According to an estimate of Ce³⁺'s light (PBEsol ΔSCF and a learned potential's force constants, scaled to measurement), LaOBr [I4/mmm] has an estimated Eem (Ce³⁺, 5d→4f) of 3.27 eV. According to an estimate of Ce³⁺'s light (r2SCAN+U ΔSCF and a learned potential's force constants, scaled to measurement), CaY2BeO5 [#33] has an estimated Eem (Ce³⁺, 5d→4f) of 2.48 eV.